{"formula": "CsKZnPb", "sg": "Ama2", "xc": "GGA-PBEsol", "orientationally averaged effective hole mass (harmonic average) [mₑ]": 1.218, "shear modulus (VRH average) [GPa]": 5.51, "Hill Young's modulus E_H [GPa]": 14.46, "Voigt-Reuss-Hill Poisson ratio ν_VRH": 0.312, "longitudinal wave speed c_L in a polycrystal [km s⁻¹]": 2.082}
{"formula": "Ni2AgAl4", "sg": "I4mm", "xc": "PET-OMat-S (machine-learned potential)", "formation energy [eV per atom]": -0.3}
{"formula": "Ag6ZnGa8", "sg": "R-3", "xc": "r²SCAN", "L* value": 89, "a* value": 0.00, "b* (CIELAB color)": 0.00, "CIELAB chroma C*": 0.00}
{"formula": "KCuO", "sg": "I4/mmm", "case": "(110) surface plane", "xc": "the study of adsorption in HSE06 (starting from r2SCAN's structures)", "CO adsorption energy (HSE06) [eV]": -1.11}
{"formula": "ScAlO3 perovskite", "sg": "Pnma", "case": "scandium self-interstitial", "xc": "r2SCAN with HSE06 band edges", "remark": "further charges may be stable", "double donor level (+/2+) above E_v [eV]": 4.58, "double donor level (+/2+) below E_c [eV]": 1.99}
{"formula": "Ca2TaTiO6", "sg": "R3", "case": "on the lattice of Ca2TaPbO6", "xc": "MS-PBEl", "net magnetization [μB per atom]": 0.1}
{"formula": "RbPb3Cl7", "sg": "C2/m", "xc": "r2SCAN+rVV10", "m_e* at 17° from the (100) plane normal [mₑ]": 0.35, "electron effective mass along b [mₑ]": 0.53, "electron effective mass at 17° from the c axis [mₑ]": 1.9}
{"formula": "FrTl5F6", "sg": "C2/m", "xc": "r²SCAN", "effective mass of holes in the b direction [mₑ]": 1.0, "hole mass 15° off [101] [mₑ]": 2.0, "hole mass 14° off [10−1] [mₑ]": 3.2}
{"formula": "Hf2Ti2PdCu", "sg": "Cmmm", "case": "1 + 1 superlattice", "xc": "LDA", "DOS near E_F (about ±0.4 eV) [states/eV per atom]": 0.730}
{"formula": "La2Zn6Ge3", "sg": "P-62m", "xc": "r²SCAN", "L* value": 82, "a* value": -3, "b* (CIELAB color)": 2, "CIELAB chroma C*": 3}
{"formula": "BiCu2Cl6", "sg": "C2", "xc": "r2SCAN+U+rVV10", "abs(m_spin) on Cu (SOC) [μ_B]": 0.33, "total spin mag. moment incl. SO coupling [μB per formula unit]": 0.99}
{"formula": "K2RuCl6", "sg": "C2/m", "xc": "r2SCAN+rVV10", "volume [Å3/atom]": 25}
{"formula": "TiRh4Al3", "sg": "P4/mmm", "xc": "HSE06", "theoretical bandgap energy [eV]": 0.0}
{"formula": "MoNO2F5", "sg": "P1", "xc": "r2SCANh", "volume [Å3/atom]": 15}
{"formula": "Na2NiGaF7", "sg": "Imma", "xc": "r2SCAN+U", "theoretical bandgap energy [eV]": 4.9}
{"formula": "KAgInF6", "sg": "C2", "xc": "HSE06", "theoretical bandgap energy [eV]": 2.8}
{"formula": "amorphous Hf-Sc-O-N (cation ratio Hf:Sc = 65:35, N/(N+O) = 0.5)", "xc": "r2SCAN+rVV10", "remark": "a learned potential made the glass; this method failed its lab check; its conductivities tend to be low", "AF thermal conductivity at 100 K [W/(m K)]": 0.396, "AF thermal conductivity at 150 K [W/(m K)]": 0.549, "AF thermal conductivity at 200 K [W/(m K)]": 0.666, "AF thermal conductivity at 250 K [W/(m K)]": 0.752, "AF thermal conductivity at 400 K [W/(m K)]": 0.890, "AF thermal conductivity at 500 K [W/(m K)]": 0.933}
{"formula": "TaCoSe5", "sg": "Cmcm", "case": "+1.5% uniaxial strain along [100]", "xc": "HISS", "theoretical bandgap energy [eV]": 0.0}
{"formula": "rock-salt InAs", "sg": "Fm-3m", "xc": "r2SCAN-L", "volume [Å3/atom]": 23, "expt.": "InAs (F-43m): volume = 27.79 Å³/atom (diffraction)"}
{"formula": "ScMgPd", "sg": "Cmcm", "xc": "r²SCAN", "scandium 3d occupation number per atom": 1.8, "band center ε_3d − E_F of occupied Sc states [eV]": -1.78, "palladium 4d occupation number per atom": 9.4, "band center ε_4d − E_F of occupied Pd states [eV]": -3.51}
{"formula": "Ba4SbPO", "sg": "I4mm", "xc": "r2SCAN+rVV10", "Bader volume averaged over Ba sites [Å³]": 29.3, "Bader volume averaged over Sb sites [Å³]": 58.2, "Bader volume averaged over P sites [Å³]": 46.2, "Bader volume averaged over O sites [Å³]": 16.3}
{"formula": "Ce(HSeO3)(SeO3)", "sg": "Pca21", "xc": "r2SCAN+rVV10", "d_NN(H–O) [Å]": 1.00, "d_NN(Se–O) [Å]": 1.67, "d_NN(Ce–O) [Å]": 2.46}
{"formula": "Rb3Pb2Br5Cl2", "sg": "I4/mmm", "xc": "r2SCAN+rVV10", "CBM effective mass [mₑ]": 0.31}
{"formula": "beta-Ga2O3", "sg": "C2/m", "case": "Be on Ga's site next to a vacancy of Ga", "xc": "HSE06", "remark": "Be_Ga–v_Ga(0) can rearrange into a lower defect; Be_Ga–v_Ga can rearrange into a lower defect", "transition level (2-/0) above E_v [eV]": 1.69, "transition level (2-/0) below E_c [eV]": 2.49}